Simulation summary

| compound | symmetry | case | functional | remark | result | measured |
|---|---|---|---|---|---|---|
| LiSmS2 | R-3m, No. 166 | - | DFT-r2SCAN | 4f levels left out | ΔE_hull 0.0 meV atom⁻¹; D_calc 4.28 g cm⁻³ | - |
| Sr2RuCdO6 | C2/m, No. 12 | - | DFT-r2SCAN | - | lowest zone-centre optic mode frequency (negative when imaginary) 63.61 cm-1 | - |
| La3CoAg | Pnma, No. 62 | - | DFT-r2SCAN | - | mean atomic volume 28 Å3/atom | - |
| ScNi2Cu4 | I4/mmm, No. 139 | - | DFT-r2SCAN | - | R at λ = 450 nm 53 %; R at λ = 550 nm 56 %; R at λ = 633 nm 60 %; R at λ = 650 nm 59 % | - |
| Sc2Ni9Sn | P4/mmm, No. 123 | - | r²SCAN with spin–orbit coupling | - | spin magnetization 0.11 T | - |
| C12H4CoS12 | P-1, No. 2 | - | r²SCAN+rVV10 | - | main component V_zz of the EFG tensor at Co 2.49 ×10²¹ V/m²; η of the EFG at Co 0.84; absolute value of eQV_zz/h at the cobalt nucleus 25.3 MHz; frequency of the uppermost Co NQR line 5.01 MHz | - |
| Zr5Se8 | Cm, No. 8 | - | r²SCAN+rVV10 | - | 4d orbital population per Zr atom (occupied states) 2.9; 4p orbital population per Se atom (occupied states) 4.5; selenium 4p band centre (filled states only, Fermi level at zero) -3.79 eV | - |
| Ag3GeF6 | Pnnm | - | DFT-r2SCAN | - | bulk modulus B 58 GPa | - |
| CuInGe2P4 | P212121 | - | r²SCAN+rVV10 | - | D_calc 4.54 g cm⁻³; energy above the lowest-energy combination of other phases 20 meV atom⁻¹; crystal binding energy relative to isolated atoms 3.81 eV atom⁻¹ | - |
| Cmce CoGe2(201) on R-3m Cs2O(10-14) | - | - | r²SCAN+rVV10 | this method failed a lab check: work of separation | work of separation 0.96 J/m^2 | - |
| Rb2AcNpTe4 | P2/m | - | r²SCAN+rVV10 | - | 4p orbital population per Rb atom (occupied states) 6.0; VBM-referenced center of mass of the occupied Rb 4p partial DOS -11.38 eV; 6d orbital population per Ac atom (occupied states) 1.9; 5f orbital population per Ac atom (occupied states) 0.4; VBM-referenced center of mass of the occupied Ac 5f partial DOS -2.63 eV; 6d orbital population per Np atom (occupied states) 1.9 | - |
| HfC(100) (Fm-3m) on an AgInS2(110) (I-42d) substrate | - | - | r²SCAN+rVV10 | this method failed a lab check: work of separation | work of separation 0.90 J/m^2 | - |
| LiSCN | Pnma, No. 62 | - | DFT-r2SCAN | - | Pugh's ratio B/G 1.78; longitudinal elastic wave velocity (v_l) 4.71 km/s; transverse sound velocity 2.67 km/s; Debye sound velocity v_D 2.97 km/s; Debye temperature T_D 358 K; minimum lattice contribution to the thermal conductivity 0.92 W m⁻¹ K⁻¹ | - |
| NaCl-type CeP | - | - | r²SCAN+rVV10 | - | mean atomic volume 26 Å3/atom | volume = 25.63 Å³/atom (diffraction) |
| YRh3 | R-3m, No. 166 | - | DFT-r2SCAN | - | real permittivity ε′ at 633 nm -12; Im(ε) at 633 nm 27 | - |
| NaBa4Sb3O12 | Im-3m, No. 229 | (310) facet, top layer O (out of 3 O), then O, from the bulk band edges | DFT-HSE06 | - | surface electron affinity (EA) 2.8 eV | - |
| Cd(NO3)2·4H2O | Fdd2, No. 43 | - | r²SCAN+rVV10 | - | 2p orbital population per O atom (occupied states) 4.7; VBM-referenced center of mass of the occupied O 2p partial DOS -3.35 eV | - |
| Rb2CeAg2Te4 | C2/m | - | r²SCAN+rVV10 | - | m_e* (DOS) 24 m0; CB effective density of states at 300 K 3e+21 per cm³; CB1–CB2 separation 0.01 eV; hole effective mass 1.0 m0; hole DOS effective mass 2.6 m0; effective valence band density of states (300 K) 1e+20 per cm³ | - |
| LaBi2Sb2 | Cmcm | - | r²SCAN+rVV10 | - | unscreened Drude plasma energy 3.72 eV; lowest principal unscreened plasma frequency 1.42 eV; lowest plasmon excitation energy 14.44 eV; −ε_1/ε_2 at 633 nm 0.17; solar absorptance at zero transmittance 37 %; luminous transmittance of a 10 nm thick film 19 % | - |
| Cs4Cu6O5 | P-62c, No. 190 | - | r²SCAN+U | - | D_calc 5.11 g cm⁻³; energy above the lowest-energy combination of other phases 34 meV atom⁻¹ | - |
| K2AgPSe4 | Fddd, No. 70 | - | r²SCAN+rVV10 | - | computed bandgap 1.6 eV | - |
| WO2(SeO3) | Cc, No. 9 | - | DFT-r2SCAN | - | peak center of the strongest Raman line 54 cm-1; percentage of the total Raman spectral area in the strongest line 24; Raman efficiency of the strongest peak 1400 ×10⁻⁹ per cm per sr; differential Raman cross section per unit volume summed over all lines 5600 ×10⁻⁹ per cm per sr; ⟨ε_∞⟩ 4.42 | - |
| SrRh2PdGa4 | R-3m, No. 166 | - | DFT-r2SCAN | - | ⟨V_Bader⟩(Sr) 20.4 Å^3; ⟨V_Bader⟩(Rh) 20.7 Å^3; ⟨V_Bader⟩(Pd) 15.7 Å^3; ⟨V_Bader⟩(Ga) 16.8 Å^3 | - |
| Pmc21 AlGaN2(010) [wurtzite (10-10)] on I41/amd GdVO4(110) | - | - | r²SCAN+rVV10 | - | work of separation 1.27 J/m^2; minimum atom–atom distance between film and substrate 1.90 Å; dipole-induced potential shift at the interface 0.433 eV | - |